DFT results

Formula; Space group; Case; Method; Result; measured
fluorite-type PtGa2; Fm-3m; -1% biaxial strain in the (110) plane; LDA; "electronic density of states near the Fermi level (within about 0.2 eV) 0.388 states/eV per atom; Fermi velocity averaged over the Fermi surface 10.27 10⁵ m/s"; -
ZnPb2Te3; P-3m1, trigonal; -; PET-OMAD-S (machine-learned potential); "G_Hill 12.22 GPa; polycrystalline Young's modulus (Hill) 33.61 GPa; c11 55.13 GPa; c12 41.63 GPa; c13 34.37 GPa; c33 76.18 GPa"; -
AlYN2; P3m1, trigonal; +3% equibiaxial strain in (0001); PBEsol; "lattice parameter along the a axis 3.566 Å; c-axis lattice parameter 5.235 Å; mass per unit volume 4.145 g cm⁻³; mean nearest-neighbor separation 1.991 Å; minimum first-shell distance around Al 1.855 Å; maximum first-shell Al–neighbour separation r_max 2.100 Å"; -
Ta2TiMoC2; P3m1; W substituting for Ti, 1 in 4; PBEsol; electronic density of states near the Fermi level (within about 0.4 eV) 0.410 states/eV per atom; -
RhPt; P-3m1, trigonal; -; r2SCAN; "electronic density of states near the Fermi level (within about 0.2 eV) 1.704 states/eV per atom; Fermi velocity averaged over the Fermi surface 3.347 10⁵ m/s; orientationally averaged unscreened plasma frequency 7.027 eV; in-plane Drude plasma frequency 7.433 eV; bare c-axis plasma frequency ωp,c 6.136 eV; orientation-averaged ρλ product 5.040 10⁻¹⁶ Ω m²"; -
Sc3LaAs4; Pm-3m, cubic; -; PBEsol; volume per atom 22.3 Å³ per atom; -
NbRe2; P-3m1; -; PBEsol; "c33 473.7 GPa; c44 140.4 GPa; orientationally averaged unscreened plasma frequency 8.375 eV; in-plane Drude plasma frequency 8.429 eV; bare c-axis plasma frequency ωp,c 8.266 eV; orientation-averaged ρλ product 5.493 10⁻¹⁶ Ω m²"; -
KCu2AuF8; C2/m; bands: r2scan; constrained RPA (on r2SCAN's bands without spin); "U_cRPA (frontier d bands) 3.5 eV; frontier d-band interaction-to-bandwidth ratio U/W (cRPA) 2.42; ratio of the intersite electron-transfer energy cost to the hopping-induced orbital broadening 2.29"; -
HgRaPo2; I4/mcm, tetragonal; -; r2SCAN+rVV10; volume per atom 37.0 Å³ per atom; -
Sn3NiBa; I4mm, tetragonal; -; phonons alone in PBEsol, at 300 K; electron λ_mfp(300 K) 10.9 nm; -
HgUO4; Cmmm; -; r2SCAN+rVV10; "mass per unit volume 9.21 g cm⁻³; energy relative to competing phases -2 meV per atom; cohesive energy 5.34 eV per atom"; -
NaSbTeO6; Imma; -; r2SCAN; magnetization M 0.00 μB/atom; -
NaTl-type LiZn; Fd-3m; -; phonons alone in r2SCAN, at 300 K; electron mean free path λ at room temperature (r2SCAN) 11.9 nm; -
Al2CrMoB2; Amm2, orthorhombic; -; r2SCAN; volume per atom 10.9 Å³ per atom; -
BaFe4O7; P-31c; -; r2SCAN+U; enthalpy of formation -1.99 eV per atom; -
hexagonal BiNa3; P6_3/mmc, hexagonal; -; HSE06; calculated smallest direct gap 0.25 eV; BiNa3 (P63/mmc): band gap = 0.3 eV (film, 2 layers, 5 K, scanning tunnelling spectroscopy)